Computed values

With DFT (PBE), we obtain for Nb5IrB2 [I4/mcm] a magnetic moment of 0.00 μB per atom.
With DFT (PBEsol), we obtain for TaRu$_2$Al [P4/mmm] a lowest zone-center optical phonon frequency (negative if imaginary) of 143.7 cm^-1, a phonon-induced electrical resistivity parallel to the basal plane at 300 K of 18.13 uOhm cm, a ρ$_{ph}$(300 K) along c of 6.271 uOhm cm, a λ$_e$-ph of 0.092 and an electron mean free path λ (300 K) of 43.52 nm.
Calculations on the (001) surface plane of Pd$_4$Se [P$\bar{4}$2$_1$c] (8.5 Å thick film) with DFT (r2SCAN) yield a work function of 4.75 eV.
With PET-OMAD-S (machine-learned potential), we obtain for RbInSe$_2$ [R$\bar{3}$m] (remark: doubtful) a mean phonon thermal conductivity κ$_{ph}$ at a temperature of 300 K of 1.296 W/(m K), a κ$_L$ (⊥ c, 300 K) of 1.383 W/(m K), a c-axis κ$_{lat}$ at 300 K of 1.121 W/(m K) and an average κ$_L$ at 300 K (isotopically pure) of 1.300 W/(m K).
Calculations on Cs$_4$PbMnTe$_4$ [I$\bar{4}$] with DFT (PBE) yield a largest atom-resolved magnetic moment of 4.21 Bohr magnetons, a J$_s$ of 0.00 T and an energy gain of the FM state over the most stable alternative spin configuration of -13 meV per magnetic atom.
Calculations on PbZn$_2$S$_2$Se [I$\bar{4}$m2] with PET-OMat-S (machine-learned potential) (remark: doubtful: the cell is unstable against strain in DFT) yield a C$_{11}$ of 73.31 GPa, a C$_{12}$ of 25.59 GPa, a C$_{13}$ of 43.65 GPa, a C$_{33}$ of 76.26 GPa and a C$_{44}$ of -48.83 GPa.
With G₀W₀@HSE06, we obtain for AgNiF$_3$ [Cmmm] (start: HSE06) an E$_g$ (G0W0/HSE06) of 4.65 eV, a G0W0/HSE06 lowest spin-allowed direct bandgap of 4.84 eV, a splitting between majority- and minority-spin conduction band edges in HSE06-based G0W0 of 0.00 eV and a VBM exchange splitting ΔE$_{ex}$ (G₀W₀/HSE06) of 0.22 eV.
Calculations on HgTi$_4$TaF$_4$ [Cm] with r2SCAN+rVV10 yield a magnetic moment of 0.00 μB per atom.
Calculations on LaPt$_2$Al$_3$ [P6/mmm] with DFT (r2SCAN) yield a D$_{calc}$ of 9.09 g/cm3, an energy relative to competing phases of 76 meV per atom, a cohesive energy (E$_{coh}$) of 5.39 eV atom⁻¹ and a D(E$_F$) of 0.49 per eV per atom.
With GFN1-xTB (tight binding), we obtain for zinc-blende BP (uniaxial [111] strain of -2%) a volume of 11.8 Å3/atom. Experiment gives unstrained BP (F-43m) a volume of 11.68 Å³/atom (diffraction).
Calculations on K$_4$Sr$_3$Bi$_3$Se$_{10}$ [C2/m] with r2SCAN+rVV10 yield a D$_{calc}$ of 5.02 g/cm3, an energy relative to competing phases of 64 meV per atom, a cohesive energy (E$_{coh}$) of 3.53 eV atom⁻¹ and a D(E$_F$) of 0.69 per eV per atom.
Calculations on NaOH·3H$_2$O [Cm] with r2SCAN+rVV10 yield a D$_{calc}$ of 1.62 g/cm3, an energy relative to competing phases of 21 meV per atom and a cohesive energy (E$_{coh}$) of 3.58 eV atom⁻¹.
With DFT (PBE), we obtain for Ti$_2$CrN$_3$ [I4/mmm] a volume of 9.3 Å3/atom.
With DFT (r2SCAN), we obtain for AcTaO4 [Cmc21] a formation enthalpy of -3.53 eV atom⁻¹.
With DFT (PBEsol), we obtain for CdTe [Cmc21] a volume of 34.2 Å3/atom. In experiments on CdTe (F-43m), the volume is 34.01 Å³/atom (diffraction).
Calculations on antiperovskite Ti3InC [Pm-3m] with DFT (r2SCAN) yield a volume of 15.2 Å3/atom.